DFT results

| formula | space group | case | method | remark | result | experiment |
|---|---|---|---|---|---|---|
| FeTcF₆ | R-3 | - | DFT (r2SCAN) | - | maximum atomic magnetic moment μ_max 3.50 μB; magnetisation μ0M 0.00 T | - |
| alpha-CaF₂ | - | -1% biaxial strain in the (111) plane | DFT (PBEsol) | - | lowest optical phonon frequency at Γ (imaginary shown as negative) 248.5 cm-1; κl,avg (300 K) 10.20 W m⁻¹ K⁻¹; κL perpendicular to c at 300 K 10.42 W m⁻¹ K⁻¹; c-axis lattice thermal conductivity at 300 K 9.745 W m⁻¹ K⁻¹; average κL at 300 K (isotopically pure) 10.25 W m⁻¹ K⁻¹ | unstrained CaF2 (Fm-3m): thermal conductivity = 9.7 W/(m K) (Kodak Irtran 3); unstrained CaF2 (cubic, Fm-3m): thermal conductivity = 9.71 W/(m K) (single crystal, 309 K) |
| ZrW₃N₄ | Pm-3m | - | PET-OMAD-S (machine-learned potential) | without LO-TO splitting | top zone-centre optical mode 568 cm-1 | - |
| CdTe | P6₃/mmc | - | BLYP | - | theoretical energy gap 0.00 eV | CdTe (β, F-43m): band gap = 1.44 eV (300 K) |
| Li₃InBr₆ | C2/c | - | hybrid DFT (HSE06) | - | theoretical energy gap 3.91 eV | - |
| wurtzite CdS | P6₃mc | - | DFT (PBEsol) | - | G_Hill 17.31 GPa; Young's modulus (Voigt–Reuss–Hill average) 47.50 GPa; elastic stiffness constant C11 86.02 GPa; elastic stiffness constant C12 52.73 GPa; elastic stiffness constant C13 45.40 GPa | shear modulus = 15 GPa (hexagonal, polycrystal, 293 K), Young's modulus = 42 GPa (hexagonal, polycrystal, 293 K), C11 = 90.7 GPa, C12 = 53.21 GPa (hexagonal, single crystal, 298 K), C13 = 51 GPa |
| Sr2CaMoO6 | Pmmn | - | hybrid DFT (HSE06) | - | theoretical energy gap 3.40 eV | Sr2CaMoO6 (P21/c): band gap = 2.7 eV (powder, diffuse reflectance) |
| GaS | - | nanosheet, two layers, turned 180°, S over a hollow | SCAN | - | E_vac − E_CBM 3.76 eV | - |
| HfGeSb₂Te₆ | Cm | gap: G0W0, wavelength: 1064, thickness: 500 | r2SCAN+rVV10 with independent particles and G0W0's gap, where absorption reaches 1 per μm | by direct transitions alone, 0.20 eV above the indirect gap | threshold energy hν for an absorption coefficient of 1 per micron 0.96 eV | - |
| TaHfC₂ | P-6m2 | - | PET-OMat-S (machine-learned potential) | - | elastic stiffness constant C44 137.5 GPa; Hill-averaged Poisson ratio 0.344 | - |
| ordered Cd₀.₅Zn₀.₅Se | P-4m2 | - | hybrid DFT (HSE06) | - | theoretical energy gap 1.54 eV | Cd0.5Zn0.5Se (alloy, F-43m): band gap = 2.1 eV (experimental value quoted from Adachi's 2009 compilation) |
| LaBiO₂Te | Cmcm | - | r2SCAN+D4 | - | mass density 7.98 g/cm³; decomposition energy (negative if stable) 30 meV atom⁻¹ | - |
| SnAsSe₃ | R-3 | nanosheet, 1 layer | rev-vdW-DF2 | - | energy of cleavage 0.25 J/m^2 | - |
| LiZrSiAs | P4/nmm | - | DFT (PBEsol) | - | lowest principal resistivity ρ_min at 300 K (phonon scattering only) 12.61 μΩ·cm; ρ_max/ρ_min over crystal directions 5.29; electron-phonon resistivity at 77 K in the Ziman approximation 1.51 μΩ·cm; phonon-limited TCR at 300 K 0.409 % per K; τ_Drude(300 K) 24.2 fs; ħω_p (PBEsol) 3.42 eV | - |
| LiZnGa | P-6m2 | wavelength: 300, thickness: 10 | PBEsol, for the best-conducting or the mean polarisation | - | energy of the lowest-lying plasmon mode for the most conducting or the mean polarization 12.39 eV | - |
| MoCu2Al | F-43m | - | AM05 | - | total magnetic moment per atom 0.00 μ_B/atom | - |
| TlCrS₂ | R3m | - | r2SCAN+rVV10 | - | mass density 6.54 g/cm³; decomposition energy (negative if stable) 1 meV atom⁻¹; cohesive energy (E_coh) 3.92 eV atom⁻¹ | - |
| Tl₂HfO₃ | Cmcm | - | r2SCAN+rVV10 | - | formation energy per atom -2.11 eV atom⁻¹ | - |
| (100)-oriented Y₃ThP₄ surface | Pm-3m | - | PET-MAD (on structures that it relaxed, not DFT) | - | energy barrier for dissociating gaseous H₂ on the surface from a machine learning force field (MLFF), with structures optimised by the same model 1.50 eV | - |
| Ti₄NbC₄N | R-3m | - | DFT (PBEsol) | - | electron-phonon-coupling-weighted log-average phonon energy 43.2 meV; λL (clean limit) 46 nm; clean-limit coherence length 519 nm; Fermi-surface variation of the superconducting energy gap Δ 41 %; electron–phonon coupling constant times mean square phonon energy 1182 meV² | - |
| ordered Ga₀.₅Al₀.₅Sb | P-4m2 | - | DFT (LDA) | - | atomic volume 28.0 Å³ per atom | - |
| Pd6TlBi | P4/mmm | - | DFT (r2SCAN) | - | formation energy per atom -0.27 eV atom⁻¹ | - |
| double perovskite Ba₂LuTaO₆ | - | - | hybrid DFT (HSE06) | - | formation energy per atom -3.29 eV atom⁻¹ | - |
| CuScO₂ | R-3m | on the lattice of CuGaO2 | HSE03 | - | theoretical direct gap Eg,dir 3.004 eV | unstrained CuScO2 (3-layer polytype, R-3m): optical gap = 3.88 eV (powder, UV-vis absorption spectra) |
| Nb₄Hg | I4/mmm | - | r2SCAN+rVV10 | - | atomic volume 18.3 Å³ per atom | - |
| NiFe2TiO6 | R3 | - | DFT (PBE) | - | maximum atomic magnetic moment μ_max 3.54 μB; magnetisation μ0M 0.00 T | - |
| BaNi₂P₂ | I4/mmm | element: Ni | DFT (r2SCAN) | - | mean Ni 2p3/2 core-level shift due to screening -0.21 eV | - |
| CsLaGeTe4 | P21 | - | r2SCAN+rVV10 | - | mass density 5.22 g/cm³; decomposition energy (negative if stable) 2 meV atom⁻¹; cohesive energy (E_coh) 3.79 eV atom⁻¹ | - |
| ordered Ga₀.₅Al₀.₅As | P3m1 | +3.6% uniaxial strain along [0001] | PET-OMAD-S (machine-learned potential) | - | κl,avg (300 K) 27.08 W m⁻¹ K⁻¹; κL perpendicular to c at 300 K 29.29 W m⁻¹ K⁻¹; c-axis lattice thermal conductivity at 300 K 22.66 W m⁻¹ K⁻¹; average κL at 300 K (isotopically pure) 27.46 W m⁻¹ K⁻¹ | unstrained Ga0.5Al0.5As (alloy, F-43m): thermal conductivity = 11 W/(m K) (alloy) |
| BaHfSe₃ | Pnma | - | r2SCAN+D3 | - | atomic volume 27.1 Å³ per atom | - |
| Sc2(CO3)F4 | Amm2 | - | hybrid DFT (HSE06) | - | theoretical energy gap 6.66 eV | - |
| CsRbMoO₄ | P3m1 | - | DFT (r2SCAN) | - | atomic volume 22.2 Å³ per atom | - |